1. zinc-blende BN, -4.5% biaxial strain in the (001) plane: SevenNet-0+D3(BJ) (machine-learned potential) lowest optical-branch frequency at the BZ center (negative for an imaginary mode) 809.2 1/cm
2. YCsTe2 (#166): LDA lowest optical-branch frequency at the BZ center (negative for an imaginary mode) 57.84 1/cm, direction-averaged optical dielectric constant 7.234, directionally averaged long-wavelength refractive index 2.690
3. half-Heusler PdMnSb (#216): PBEsol lowest optical-branch frequency at the BZ center (negative for an imaginary mode) 159.7 1/cm
4. zinc-blende ZnS (F-43m), +1% uniaxial strain along [111]: PBEsol lowest optical-branch frequency at the BZ center (negative for an imaginary mode) 275.9 1/cm, orientation-averaged phonon thermal conductivity at 300 K 39.70 W/mK, basal-plane (⊥ c) lattice thermal conductivity at T = 300 K 39.67 W/mK, lattice thermal conductivity κ_L along c at 300 K 39.76 W/mK, mean phonon thermal conductivity κ_ph at 300 K, excluding phonon-isotope scattering 45.37 W/mK; vs experiment: ZnS (cubic, F-43m): thermal conductivity = 27 W/(m K) (single crystal, undoped); unstrained ZnS (F-43m): thermal conductivity = 27 W/(m K) (300 K)
5. Ca2N (#166), -1.5% biaxial strain in the (0001) plane: PBEsol lowest optical-branch frequency at the BZ center (negative for an imaginary mode) 175.3 1/cm
6. ScInN2 (#115): LDA lowest optical-branch frequency at the BZ center (negative for an imaginary mode) 161.1 1/cm, direction-averaged optical dielectric constant 6.797, directionally averaged long-wavelength refractive index 2.607
7. SrHgCl3 (R3c): PBEsol lowest optical-branch frequency at the BZ center (negative for an imaginary mode) -180.3 1/cm
8. TiNbMoRu (F-43m): SevenNet-0 (machine-learned potential) lowest optical-branch frequency at the BZ center (negative for an imaginary mode) 84.35 1/cm